r²SCAN+rVV10 gives Bi2Ag3Sr (C2/m, no. 12) a N(EF) including spin-orbit coupling of 0.23 per eV per atom.

r²SCAN+rVV10 predicts that Bi6Ca8Sr (R-3, no. 148) has a C11 of 57.4 GPa, a C12 of 26.4 GPa, a C13 of 25.2 GPa, a C33 of 30.3 GPa, a C44 of 24.5 GPa and a C14 of 0.0 GPa.

r²SCAN+U+rVV10 predicts that Ti3Ge7WTcF32 (Cm, no. 8) has a cell volume per atom of 14.5 Å3/atom.

r²SCAN+rVV10 gives Zn2Sn2As3P (Pc) a cell volume per atom of 24.3 Å3/atom.

r²SCAN+rVV10 shifted to the HSE06 gap predicts that NbOICl2 (C2, no. 5) has a refractive index along a* (λ = 589 nm) of 2.38, an index of refraction for b-polarized light (589 nm) of 2.72 and a c-axis refractive index at 589 nm of 3.28.

r2SCAN predicts that AmSeS (P2_1/c, no. 14) has an orbital-resolved DOS at EF for Am 6d (eV⁻¹ per Am atom) of 0.11, an orbital-resolved DOS at EF for Am 5f (eV⁻¹ per Am atom) of 2.12, an orbital-resolved DOS at EF for Se 4p (eV⁻¹ per Se atom) of 0.36 and an orbital-resolved DOS at EF for S 3p (eV⁻¹ per S atom) of 0.42.

r2SCAN predicts that CaLaAg3 (Cmcm) (remark: metallic, and in good metals electrons carry most of the heat) has a Pugh's ductility index (B/G) of 3.26, a longitudinal sound velocity of 3.25 km s⁻¹, a transverse wave speed cT of 1.51 km s⁻¹, a Debye velocity of 1.70 km s⁻¹, a θ_Debye of 172 K and a κ_min of 0.40 W/m-K.

LDA predicts that ScLaP2 (P4/mmm, no. 123) has a density of states within about 0.2 eV of the Fermi energy of 0.151 states/eV per atom and a mean Fermi velocity ⟨vF⟩ of 4.028 10⁵ m/s.

r2SCAN predicts that InMg (Pmma, no. 51) has a cell volume per atom of 22.8 Å3/atom. As measured, InMg (P4/mmm) has a volume of 23.03 Å³/atom (diffraction).

PBE0 gives V2O(PO4) (C2/c) a highest magnetic moment on any atom of 2.19 Bohr magnetons, a μ_0M_s of 0.13 T and an energetic preference for ferromagnetism over the lowest-lying alternative ordering of -34 meV per magnetic atom. Experimentally, it has an ordered moment of 1.4 μB (single crystal, for V, 4 K, single-crystal neutron diffraction). Experimentally, VP0.5O2.5 (alloy, C2/c) has a saturation moment per atom of 0.0775 μB (2 K, magnetisation).

r2SCAN gives Zn2SiO5 (Imm2, no. 44) (absolute temperature 600 K) a third-order anharmonic force in classically sampled thermal configurations as a percent of the harmonic force of 22, a Γ_4ph as a percentage of Γ_total for heat-carrying phonons of 41 and an off-diagonal contribution to lattice thermal conductivity in percent of 27.

r2SCAN predicts that Co2Sc3Si2 (Pbcm, no. 57) has a μ_0M_s of 0.034 T and a spin polarization at the Fermi level of -4 %.